formula & space group & case & theory & result & lab value \\
\hline
Pd2SbI2 & R3m & - & isotropic Eliashberg theory in PBEsol & superconducting temperature by isotropic Eliashberg theory 0.1 K & - \\
BeNaO4P & Cm, no. 8 & - & HSE & formation energy -2.55 eV/atom & - \\
ScZr3 & P6_3/mmc, no. 194 & - & r²SCAN & density 5.61 g/cm³; cohesive energy 5.28 eV/atom; states at Fermi level 0.70 per eV per atom & - \\
BeP2Zr2 & P6_3/mmc, no. 194 & - & rev-vdW-DF2 & volume 15.4 Å³/atom & - \\
Mn4Se2Si & I4/mmm, no. 139 & - & r²SCAN & calculated least direct gap 0.88 eV & - \\
Ge2Li & Cmcm, no. 63 & - & r²SCAN & density 4.94 g/cm³; energy above competing phases 201 meV/atom; cohesive energy 3.11 eV/atom; states at Fermi level 0.28 per eV per atom & - \\
CoBe2Si & I4/mmm & - & linear response in r2SCAN & electron-phonon coupling λ in r2SCAN 0.81 & - \\
NV & P-6m2, no. 187 & in the TaN lattice & GGA-PBEsol & bulk modulus 98 GPa & NV (Fm-3m): bulk modulus = 267.7 GPa (film, from elastic constants measured by line-focus acoustic microscopy) \\
ScThB2N2 & Amm2 & - & r²SCAN & formation energy -1.30 eV/atom & - \\
frankdicksonite (BaF2) & - & -1.2% [001] uniaxial strain & PET-OMat-S+D3(BJ) (machine-learned potential) & energy relative to the unstrained cell 0.611 meV/atom; uniaxial stress, positive in tension -0.806 GPa & - \\
ordered Mg0.5Cd0.5N6 & I-4, no. 82 & - & DD-r2SCANH with spin-orbit coupling & calculated band gap 9.34 eV & - \\
AsBiY2 & Fd-3m, no. 227 & - & r²SCAN & density 6.86 g/cm³; energy above competing phases 32 meV/atom; cohesive energy 4.79 eV/atom; states at Fermi level 0.11 per eV per atom & - \\
Gd6CoTe2 & P-62m & - & GGA-PBE & largest atomic moment 7.20 μB; magnetisation 2.14 T; size of the spin polarisation at Fermi level 23 %; lead of parallel spins over the best other order 3 meV per magnetic atom & - \\
Al3BeScZr & R-3m, no. 166 & - & r²SCAN & calculated band gap 0.00 eV & - \\
BaPa2O6 & Pnma & - & r2SCANh & volume 17.2 Å³/atom & - \\
CsO3P & P2_1/c, no. 14 & - & r²SCAN & density 3.77 g/cm³; cohesive energy 4.97 eV/atom & - \\